First-principles data

When KNa5H6 (C2/m) is calculated with DFT-r2SCAN, the per-atom electron population of the occupied K(3p) states is 6.0, the centre of gravity of the occupied K 3p states with respect to the top of the valence band is -12.72 eV, the per-atom electron population of the occupied H(1s) states is 1.6 and the centre of gravity of the occupied H 1s states with respect to the top of the valence band is -0.77 eV.
Experiment gives MgTiO3 (R-3) a formation enthalpy of -1570 kJ/mol (298 K, Kubaschewski's thermochemical tables). When geikielite (MgTiO3) (#148) is calculated with HSEsol, the heat of formation is -3.19 eV per atom.
We ran G0W0 with spin-orbit coupling on MgBeSn2Sb4 (#82) and found that its calculated band gap Eg is 0.61 eV.
When La4P2SeBr (#10) is calculated with r2SCAN+rVV10, the EFG tensor eigenvalue Vzz for Se is 1.88 ×10²¹ V/m², the quadrupole asymmetry parameter for selenium is 0.73, the EFG tensor eigenvalue Vzz for Br is -0.77 ×10²¹ V/m², the quadrupole asymmetry parameter for bromine is 0.86, the magnitude of the Br quadrupole coupling constant is 5.76 MHz and the highest nuclear quadrupole resonance frequency of bromine is 3.21 MHz.
When BaOCl (#12) is calculated with DD-r2SCANH, the calculated band gap Eg is 6.23 eV.
We ran r2SCANh on MnIrO4 (#109) (remark: the magnetic order is undecided) and found that its largest local moment is 2.53 Bohr magnetons and its magnetisation μ0M is 0.00 T.
We ran DFT-r2SCAN on the (100) surface plane of defect chalcopyrite ZnGa2S4 (outermost layer half a plane of S, subsurface ZnGa2) and found that its surface formation energy is 0.62 J m⁻².
We ran DFT-r2SCAN on MgAl (#51) and found that its per-atom electron population of the occupied Al(3p) states is 2.8 and its aluminum 3p band centre (filled states only, Fermi level at zero) is -3.24 eV.
When Fe2Rh5Ge (#123) is calculated with DFT-r2SCAN, the net spin moment is 0.93 Bohr magnetons per atom.
When a Ta vacancy defect (v_Ta) in BaTa2O6 (#162) is calculated with DFT-HSE06, the E(+2/+3) - E_VBM is 0.33 eV, the E_CBM - E(+2/+3) is 5.60 eV, the E(-1/0) - E_VBM is 2.04 eV, the E_CBM - E(-1/0) is 3.89 eV, the E(-2/-1) - E_VBM is 2.81 eV and the E_CBM - E(-2/-1) is 3.12 eV.
When C7H4BrF2NO (#19) is calculated with r2SCAN+rVV10, the EFG tensor eigenvalue Vzz for O is -14.1 ×10²¹ V/m², the quadrupole asymmetry parameter for oxygen is 0.29, the magnitude of the O quadrupole coupling constant is 8.74 MHz, the highest nuclear quadrupole resonance frequency of oxygen is 2.58 MHz, the EFG tensor eigenvalue Vzz for N is -7.24 ×10²¹ V/m² and the quadrupole asymmetry parameter for nitrogen is 0.56.
We ran r2SCAN + spin-orbit coupling on C18H12Br5Fe2N6S6 (#146) and found that its MAE density is 0.025 MJ/m³, its magnetic anisotropy energy (MAE) is 0.11 meV per magnetic atom and its spin magnetisation is 0.08 T.